hilgardite-type Eu$_2$B$_5$O$_9$Cl was studied in DFT-r2SCAN, where its formation energy equals -2.8 eV/atom. Within r2SCAN+U+rVV10, VCs$_3$Cl$_6$ [No. 14] is found to have a formation energy of -2.0 eV/atom. InFe$_2$Mn [No. 225] was studied in DFT (LDA) (remark: not the ground state; doubtful), where its formation energy equals 0.3 eV/atom. diberyllium carbide [No. 225] was studied in r2SCAN+rVV10, where its formation energy equals -0.3 eV/atom. In the lab, it shows a formation enthalpy of -117 kJ/mol (298 K, solution calorimetry in hydrochloric acid). Within PET-OMat-S (machine-learned potential), Pb$_5$SrTe$_6$ [No. 12] is found to have a formation energy of -0.6 eV/atom. Ag$_2$RbSbS$_4$ [No. 121] was studied in r2SCAN+rVV10, where its formation energy equals -0.5 eV/atom. Sc9Cd3O2 [P-3m1] was studied in DFT-r2SCAN, where its formation energy equals -1.1 eV/atom. PdFeSr$_2$O$_6$ [No. 148] was studied in DFT-r2SCAN, where its formation energy equals -1.9 eV/atom. Within DFT-r2SCAN, Ti$_3$SrN [No. 123] is found to have a formation energy of 0.0 eV/atom. Ni₄EuSb₂ [P4₂/mnm, no. 136] was studied in DFT-PBEsol, where its formation energy equals -0.4 eV/atom. Within r2SCAN+rVV10, BiTh$_2$SrSb$_2$ [No. 164] is found to have a formation energy of -1.1 eV/atom. Pb2TiReO6 [C2/m] was studied in DFT-r2SCAN, where its formation energy equals -2.0 eV/atom. Within DFT-r2SCAN, W2Ni3Pt4 [C2/m] is found to have a formation energy of -0.2 eV/atom. TiSn$_2$O$_4$ [No. 135] was studied in SevenNet-l3i5 (machine-learned potential), where its formation energy equals -2.0 eV/atom. Within DFT-r2SCAN, AuZnF$_5$ [No. 2] is found to have a formation energy of -1.8 eV/atom. Mn4Al9 [Fmm2] was studied in DFT-r2SCAN, where its formation energy equals -0.2 eV/atom. Within SevenNet-0+D3(BJ) (machine-learned potential), Sr5N2SeS [Cm] is found to have a formation energy of -1.3 eV/atom. Within DFT-r2SCAN, a random alloy of Ba2LaRu0.25Bi0.75O6 [P-1] is found to have a formation energy of -2.6 eV/atom. Within DFT-r2SCAN, Pt$_3$Pd$_{12}$Mn [No. 123] is found to have a formation energy of -0.1 eV/atom. Within DFT-HSE06, CdNa$_2$GeS$_4$ [No. 82] is found to have a formation energy of -0.9 eV/atom. MoVEu$_2$O$_6$ [No. 2] was studied in r2SCAN+U, where its formation energy equals -2.8 eV/atom. Within r2SCAN+rVV10, Cd3TeO5 [Immm] is found to have a formation energy of -1.0 eV/atom. Zn$_4$IrMn [No. 12] was studied in DFT-HSE06, where its formation energy equals -0.3 eV/atom. Within DFT-r2SCAN, Heusler SnNiRh$_2$ is found to have a formation energy of -0.3 eV/atom.